With HISS, we obtain for ordered MgScMo$_{0.5}$W$_{0.5}$O$_4$ [C2/m, #12] (remark: not the ground state) a volume of 11.7 Å³/atom.

Calculations on Zn$_3$TeO$_6$ (zinc orthotellurate) [R$\bar{3}$, #148] with r²SCAN yield a volume of 11.2 Å³/atom. In experiments on Zn3TeO6 (C2/c), the volume is 11.32 Å³/atom (293 K, diffraction).

Calculations on V6Fe7 [R-3m] with r²SCAN yield a volume of 12.3 Å³/atom.

With r²SCAN, we obtain for BaAlH$_4$I [C2/m, #12] a volume of 20.2 Å³/atom.

Calculations on GaAs (gallium arsenide) [P4$_2$/mnm, #136] with HSE yield a volume of 24.2 Å³/atom. In the lab, GaAs (F-43m) shows a volume of 22.59 Å³/atom (diffraction).

With HSE, we obtain for Pd2CoNiSb8 [P-1] (+0.75% biaxial strain in the (001) plane) a volume of 21.5 Å³/atom.

Calculations on alpha-titanium(III) oxide with HSEsol yield a volume of 10.1 Å³/atom. Experiment gives it a volume of 10.53 Å³/atom (diffraction).

With PET-OMAD-S (machine-learned potential), we obtain for rocksalt magnesium selenide ([001] axis strained uniaxially by +3.6%) a volume of 20.6 Å³/atom.

Calculations on Cs3NpO2Cl4 [C2/c] with r²SCAN+rVV10 yield a volume of 31.3 Å³/atom. Experiment gives it a volume of 32.08 Å³/atom (diffraction).

Calculations on Bi2IrO5 [C2/c] with r²SCAN+rVV10 yield a volume of 13.8 Å³/atom.

With GGA-PBEsol, we obtain for KC2O2 [C2/m] a volume of 16.1 Å³/atom.

Calculations on Ba$_6$P$_3$ICl$_2$ [C2/m, #12] with r²SCAN+rVV10 yield a volume of 36.8 Å³/atom.

With r²SCAN, we obtain for GeB$_3$ [Imma, #74] a volume of 10.6 Å³/atom.

Calculations on NbNiPd$_2$ [Pmmn, #59] with r²SCAN yield a volume of 14.3 Å³/atom.

Calculations on CsNa$_2$CeBr$_8$ [P2/m, #10] with r²SCAN+rVV10 yield a volume of 35.5 Å³/atom.

Calculations on Cs$_2$HgTe$_2$ [I4/mmm, #139] with r²SCAN+rVV10 yield a volume of 54.7 Å³/atom.

With r²SCAN, we obtain for Ce$_2$CoRu$_3$ [R$\bar{3}$m, #166] a volume of 17.2 Å³/atom.

With r²SCAN+rVV10, we obtain for BaYCuS$_3$ [Cmcm, #63] a volume of 22.8 Å³/atom.

Calculations on BaBi$_2$Se$_4$ [Cmcm, #63] with r²SCAN+rVV10 yield a volume of 30.5 Å³/atom.

Calculations on HfNiP [P-6m2] with r²SCAN yield a volume of 14.3 Å³/atom.

Calculations on Sc$_4$Ru$_2$CuSn [R$\bar{3}$m, #166] with r²SCAN yield a volume of 17.8 Å³/atom.

Calculations on GaAlB2As4 [Imm2] with PET-OMat-S (machine-learned potential) yield a volume of 18.8 Å³/atom.

With PET-OMat-S (machine-learned potential), we obtain for ordered Ga$_{0.5}$Al$_{1.5}$NAs [P3m1, #156] a volume of 16.7 Å³/atom.

Calculations on cubic CsPbCl3 [Pm-3m] (-2% biaxial strain in the (001) plane) with SCAN yield a volume of 34.8 Å³/atom. When unstrained CsPbCl3 (Pm-3m) is measured, the volume is 35.22 Å³/atom (diffraction).

Calculations on LuPt [Pm-3m] with r²SCAN yield a volume of 19.7 Å³/atom.

Calculations on KSc$_2$OTe$_2$ [P4/mmm, #123] with GGA-PBEsol yield a volume of 24.8 Å³/atom.

Calculations on Sr3Be2O5 [P21/c] with r²SCAN+rVV10 yield a volume of 13.7 Å³/atom.

With WC, we obtain for D022 vanadium trialuminide [I4/mmm, #139] ((110) biaxial strain, ε = +2%) a volume of 15.0 Å³/atom.

With r²SCAN, we obtain for Y$_2$AgF$_8$ [C2/m, #12] a volume of 14.5 Å³/atom.

With r²SCAN, we obtain for Ca$_2$MgAu$_4$Sn$_3$ [P$\bar{4}$m2, #115] a volume of 23.6 Å³/atom.

Calculations on bcc lead with MEAM (force field) yield a volume of 27.7 Å³/atom. In the lab, Pb (Fm-3m) shows a volume of 30.33 Å³/atom (diffraction).

With r²SCAN+rVV10, we obtain for CrTeBr [Pmmn, #59] a volume of 26.4 Å³/atom.